Computed values

Within rSCAN, ZnTe (space group F-43m) (-0.5% biaxial strain in the (110) plane) is found to have an electron band mass of 0.11 m0. Measurements on unstrained ZnTe (F-43m) find an electron mass of 0.13 m_e.
cubic boron nitride (+3% biaxial strain in the (110) plane) was studied in GFN1-xTB (tight binding), where its electron band mass equals 0.98 m0.
SnSiO<sub>4</sub> (space group #82) was studied in PBEsol, where its electron band mass equals 0.60 m0.
Al<sub>2</sub>AgCuS<sub>4</sub> (space group #82) was studied in PBEsol, where its electron band mass equals 0.21 m0.
germanium(II) bromide (GeBr<sub>2</sub>) (space group #60) was studied in r2SCAN, where its electron band mass equals 0.41 m0.
Within PBEsol, KCs<sub>3</sub>I<sub>4</sub> (space group #221) is found to have an electron band mass of 0.35 m0.
ZnMg<sub>3</sub>O<sub>4</sub> (space group #221) was studied in PBEsol+D3(BJ), where its electron band mass equals 0.28 m0.
rock-salt NaF (space group Fm-3m) (at 1.5 GPa) was studied in revPBE, where its electron band mass equals 0.58 m0.
Within rSCAN, AlGa<sub>2</sub>P<sub>2</sub>N (space group #8) is found to have an electron band mass of 0.16 m0.
Within LDA, AlScN<sub>2</sub> (space group #115) is found to have an electron band mass of 0.62 m0.
K4Cl3F (space group Pm-3m) was studied in PBE, where its electron band mass equals 0.49 m0.
CuAu-ordered GaAlN2 (space group P-4m2) was studied in BLYP, where its electron band mass equals 0.26 m0.